First-principles data

Bi2 I1 O4 Yb1 (space group P4/mmm) | GGA-PBEsol | polycrystalline shear modulus in the Voigt-Reuss-Hill approximation: 30.84 GPa | aggregate Young's modulus Y (VRH): 78.34 GPa | c11: 136.1 GPa | c12: 78.76 GPa | c13: 25.64 GPa | c33: 56.72 GPa
Ni1 O4 Ta1 (space group I4₁md), at 300 K | r2SCAN+U | phonon thermal conductivity in the a direction inside one 100 nm grain: 4.8 W/(m·K) | b-axis lattice thermal conductivity of a single 100 nm grain: 4.8 W/(m·K) | lattice thermal conductivity along the c axis within a single 100 nm grain: 6.1 W/(m·K)
B1 Ba1 Li1 O3 (space group P2₁/c) | r²SCAN | theoretical density: 4.46 g cm⁻³ | energy above the convex hull of competing phases: -43 meV/atom | cohesive energy (E_coh): 5.89 eV/atom
Au1 Mg1 O2 (space group Cmmm), at 600 K | r²SCAN | frequency at which the normalised accumulated lattice thermal conductivity reaches 50%: 74 cm-1 | frequency at which the normalised accumulated lattice thermal conductivity reaches 90%: 248 cm-1
film of Zn₂PN₃(100) on MgI₂(0001) | r2SCAN+rVV10 | work of interfacial separation: 0.37 J/m² | minimum atom–atom distance between film and substrate: 2.98 Å | interfacial dipole energy: 0.74 eV
Mg3Ta8Os3Ir5Al3Sn5 (space group R3m) | r²SCAN | formation energy per atom: -0.46 eV/atom
Ba2Au3SnSb4 (space group P-4m2) | r2SCAN+rVV10 | average Ba Bader charge: 1.34 e | average Au Bader charge: -0.74 e | average Sn Bader charge: 0.06 e | average Sb Bader charge: -0.13 e
Cu1 Ir1 Zn2 (space group Pmmn) | r²SCAN | formation energy per atom: -0.21 eV/atom
Cr2 Mn1 Si6 (space group C222) | r²SCAN | mean atoms-in-molecules (AIM) basin volume for Cr: 9.9 Å3 | mean atoms-in-molecules (AIM) basin volume for Mn: 10.4 Å3 | mean atoms-in-molecules (AIM) basin volume for Si: 12.4 Å3
Bi1 K1 Li6 O6 (space group R-3m) | r²SCAN | unit-cell parameter a: 8.398 Å | unit-cell parameter c: 7.284 Å | theoretical density: 4.319 g cm⁻³ | mean nearest-neighbour (NN) spacing: 2.027 Å; vs experiment: a = 8.416, c = 7.294 Å (experiment)
Rh2MnSi (space group Fm-3m) | r²SCAN | formation energy per atom: -0.74 eV/atom
AgSnO(PO4) (space group C2/c) | r²SCAN | energy separation between the two highest valence bands: 0.19 eV
O3 Sn1 Ti1 (space group I4/m) | vdW-DF-C09 | calculated direct gap Eg,dir: 1.301 eV
niobium(II) oxide (space group Pm-3m), lead substituting for niobium (Pb(Nb)), 1 in 12 | v2-sregTM | D(E) averaged from about 0.4 eV below to about 0.4 eV above EF: 0.389 states/eV per atom
langasite-type strontium tantalum gallium silicate | HSE | calculated Eg^dir: 5.91 eV
Al7 Ga4 Zn1 (space group P-3m1) | r²SCAN | reflectivity (450 nm): 92 % | reflectivity (550 nm): 91 % | reflectivity (633 nm): 90 % | reflectivity (650 nm): 90 %